Computed values

Experimentally, unstrained MoB2 (P6/mmm) has a volume of 8.36 Å³/atom (diffraction). When rhombohedral molybdenum diboride (+0.5% biaxial strain in the (0001) plane) is calculated with GGA-PBEsol, the cell volume per atom is 9.1 Å3/atom.
Experimentally, BaCeO3 (Pnma) has a volume of 17.01 Å³/atom (diffraction). When orthorhombic barium cerate (space group Pnma, No. 62) is calculated with r²SCAN, the cell volume per atom is 17.1 Å3/atom.
Measurements on Li2Se (Fm-3m) find a volume of 18.05 Å³/atom (diffraction). We ran PET-OMAD-S+D3(BJ) (machine-learned potential) on antifluorite lithium selenide and found that its cell volume per atom is 16.4 Å3/atom.
Experimentally, C (Fd-3m) has a volume of 5.67 Å³/atom (303 K, diffraction). We ran AIREBO (force field) on C (space group Fd-3m) and found that its cell volume per atom is 5.6 Å3/atom.